We ran HSE on LaFe2C2 in I4/mmm, tetragonal (+4.5% biaxial strain parallel to (001), zero out-of-plane strain) (remark: without LO-TO splitting) and found that its highest Γ-point phonon frequency is 558 cm-1. We ran r²SCAN on Pt2In2O7 in Fd-3m (remark: without LO-TO splitting) and found that its highest Γ-point phonon frequency is 748 cm-1. We ran GGA-PBEsol on Y6In2O in Fm-3m (remark: without LO-TO splitting) and found that its highest Γ-point phonon frequency is 362 cm-1. We ran r²SCAN on YAg3Se3 in R-3, rhombohedral (remark: without LO-TO splitting) and found that its highest Γ-point phonon frequency is 179 cm-1. When Ba2HfSnS6 in Pmn21, orthorhombic is calculated with SevenNet-l3i5 (machine-learned potential) (remark: without LO-TO splitting), the highest Γ-point phonon frequency is 343 cm-1. When LaAgSnSe3 in P21/m, monoclinic is calculated with r2SCAN+rVV10 (remark: without LO-TO splitting), the highest Γ-point phonon frequency is 168 cm-1. We ran PET-OMAD-S (machine-learned potential) on Li2Sn3SiTe6 in C2/m, monoclinic (remark: without LO-TO splitting) and found that its highest Γ-point phonon frequency is 263 cm-1. We ran PET-OMat-S (machine-learned potential) on InSi3C3N in Pm, monoclinic (remark: without LO-TO splitting) and found that its highest Γ-point phonon frequency is 827 cm-1. When scheelite-type CaWO4 is calculated with vdW-DF2 (remark: without LO-TO splitting), the highest Γ-point phonon frequency is 862 cm-1. When CaWO4 (I41/a) is measured, the highest zone-centre phonon is 910 cm⁻¹ (spontaneous Raman). We ran GGA-PBEsol on alpha-cristobalite SiO2 (+2% isotropic strain within the (110) plane) (remark: without LO-TO splitting) and found that its highest Γ-point phonon frequency is 1189 cm-1. Experiment gives unstrained SiO2 (P41212) a highest zone-centre phonon of 1196 cm⁻¹ (powder, infrared spectroscopy). We ran MACE-MPA-0 (machine-learned potential) on CaMg3La2Ni4 in C222, orthorhombic (remark: without LO-TO splitting) and found that its highest Γ-point phonon frequency is 290 cm-1. When La2Sn2S3OCl2 in Pm (on the lattice of La2Pb2S3OCl2) is calculated with GGA-PBEsol (remark: without LO-TO splitting), the highest Γ-point phonon frequency is 426 cm-1.